First-principles data

γ-InSe, Pd_{Se} defect (site 1 of 2), dopant: Pd, 12.5%
functional: DD-r²SCANH
theoretical maximum gap around the Fermi energy: 0.805 eV
theoretical energy gap between occupied and unoccupied states: 0.805 eV
measured: undoped InSe (γ, R3m): band gap = 1.25 eV (single crystal, 298 K, PL peak energy, exfoliated multilayer flake about 20 nm thick, photoluminescence)

CsScSe₂O₆ in Pnma, orthorhombic
functional: r²SCAN0
volume per atom: 17.2 Å^3/atom
measured: volume = 17.12 Å³/atom (298 K, diffraction)

WTi₂CoN₅ in C2/m, monoclinic
functional: r2SCAN
calculated density: 7.30 g cm⁻³
cohesive energy per atom: 6.03 eV/atom
D(E_F): 0.14 per eV per atom

sapphire (Al₂O₃), C_{Al}–Zn_{Al} center
functional: PBE0
(+3/+2) defect level above the top of the valence band: 0.58 eV
(+2/+1) defect level above the top of the valence band: 0.93 eV
(+1/0) defect level above the top of the valence band: 1.46 eV
(0/-1) defect level above the top of the valence band: 5.58 eV
(-1/-2) defect level above the top of the valence band: 5.82 eV

RhThSiH in P4/nmm, tetragonal
functional: r2SCAN
C_abs/V of a small sphere in water (400–700 nm): 14 μm²/μm³
C_abs/V of a small sphere in water (700–1350 nm): 5.9 μm²/μm³

Hf₆Sc₈ZnN₁₅ (0001) in R3m, rhombohedral
functional: r2SCAN
surface energy γ: 1.02 J m⁻²

Pt₂Pd₂RhFe in Pmc2₁, orthorhombic
functional: r2SCAN
logarithmic volume derivative of the magnetic moment: 0.90
bulk modulus of elasticity: 220 GPa

GaCo₂Y₂ in Immm, orthorhombic
functional: r2SCAN
plasma energy: 3.28 eV
square root of the mean-square Fermi velocity: 4.74 ×10⁵ m/s
bulk resistivity × electron mean free path: 23.3 ×10⁻¹⁶ Ω m²
minimum plasma frequency: 2.59 eV
highest plasma frequency ω_p in any direction: 4.32 eV
electrical resistivity times electron mean free path (ρ·λ) for transport along the best axis: 13.6 ×10⁻¹⁶ Ω m²

Ta5AgIn4 in P4/mmm, at 16 GPa
functional: r2SCAN
index of refraction at 193 nm: 2.135

TiCr₂MnO₆ in R3, rhombohedral
functional: r²SCAN+U
effective density of states in the valence band at room temperature: 3.2e+20 per cm³
separation of the two highest valence bands in the VBM spin channel: 0.16 eV
energy spacing ΔE between the α- and β-spin valence-band tops: 0.50 eV

Pd₁₃Si₂ in P-1, triclinic
functional: r2SCAN
crystal elongation from the Wulff construction: 1.03
equilibrium crystal shape (ECS) flatness: 1.01
area fraction of the dominant facet family in the Wulff shape: 15 %
weighted surface energy of the Wulff shape: 1.51 J m⁻²
formation energy at a particle size of 5 nm: -0.123 eV/atom
equilibrium morphology sphericity: 0.95

CaNi₂P₂O₈ in R-3, rhombohedral
functional: r²SCAN+U
average Bader charge of Ca: 1.71 e
average Bader charge of Ni: 1.39 e
average Bader charge of P: 3.85 e
average Bader charge of O: -1.53 e

MnAg₂K₃Br₉ in P-3m1, trigonal
functional: r²SCAN+U+rVV10
first-neighbor distance r(Mn–Br): 2.59 Å
first-neighbor distance r(Ag–Br): 2.65 Å
first-neighbor distance r(K–Br): 3.73 Å

GaFeLa₂O₆ in P2₁/c, monoclinic, u: 4.4, double counting: following, bands: pbesol, kelvin: 600, wavelength: 633
functional: PBEsol+DMFT at 600 K with U = 4.4 eV and no U on the anions
theoretical paramagnetic-state gap in the dynamical mean-field theory calculation of optical properties: 2.3 eV
R(633 nm) from DMFT: 16 %
α_DMFT(λ = 633 nm): 0.0 per μm
photon energy at α = 5 × 10⁴ cm⁻¹ for an insulator in DMFT: 3.4 eV
DMFT-calculated solar absorptivity of the insulator at a film thickness of 200 nm: 9 %

In₃ScY₂Se₆ in C2/m, monoclinic
functional: r²SCAN+rVV10 shifted to the HSE06 gap
n (E ∥ a, λ = 589 nm): 3.41
n (E ∥ b, λ = 589 nm): 3.41
RI (λ = 589 nm, ⊥ ab plane): 3.95

Rb10Te4S in I4/m
functional: r²SCAN+rVV10
energy above the ground-state hull: 15 meV atom⁻¹
cohesive energy per atom: 2.62 eV/atom
calculated density: 3.23 g cm⁻³
DFT+SOC formation energy: -1.185 eV/atom

IrYP in I4₁md, tetragonal
functional: r2SCAN
bulk modulus K: 157 GPa

Am₄S₇ in P-42m, tetragonal
functional: r2SCAN
spontaneous magnetization: 1.16 T
spin polarization P at the Fermi energy: 91 %

ordered GeSe₀.₇₅S₀.₂₅ in P-1, triclinic
functional: r²SCAN+rVV10
ratio of bulk to shear moduli (K/G): 1.41
longitudinal sound velocity v_L: 3.37 km/s
v_t: 2.03 km/s
mean sound velocity v_m: 2.25 km/s
Debye temperature: 235 K
minimum lattice contribution to the thermal conductivity: 0.51 W/(m·K)

Sr3Ga3Ge2SbO14 in P321, holes
functional: r²SCAN + SOC
remark: The holes are so heavy that they may hop rather than move in bands, which the calculation assumes
Seebeck coefficient at 600 K and a carrier concentration of 1e+18 cm⁻³: 820 μV/K
Seebeck coefficient at 600 K and a carrier concentration of 1e+19 cm⁻³: 622 μV/K
Seebeck coefficient at 600 K and a carrier concentration of 1e+20 cm⁻³: 423 μV/K
Seebeck coefficient at 600 K and a carrier concentration of 1e+21 cm⁻³: 223 μV/K

RhMoV₂ in P4/mmm, tetragonal
functional: PBEsol
minimum optical phonon frequency ω_min at the Γ point (imaginary modes negative): 113.1 cm^-1

SnNa₄O₃ in Cc, monoclinic
functional: r2SCAN
electron density-of-states effective mass: 2.8 m_e
300 K effective density of conduction-band states N_C: 1.2e+20 per cm³
energy offset of the second conduction band from the first: 0.65 eV
hole effective mass: 2.3 m_e
m*_DOS,h: 2.6 m_e
effective density of states in the valence band at room temperature: 1.1e+20 per cm³

Cu₃SbS₂ in C2/m, monoclinic, Sb-121 Moessbauer spectrometry
functional: r2SCAN
isomer shift at Sb nuclei (InSb standard): -2.00 mm/s
quadrupolar coupling constant at the Sb nucleus: -16.95 mm/s
principal component of the electric field gradient at the antimony site: 38.7 ×10²¹ V/m²
EFG asymmetry parameter η at the Sb site: 0.74

C₄H₈N₄ in P2₁/c, monoclinic
functional: HSE06
theoretical smallest direct gap: 6.30 eV
theoretical band gap with SOC: 6.30 eV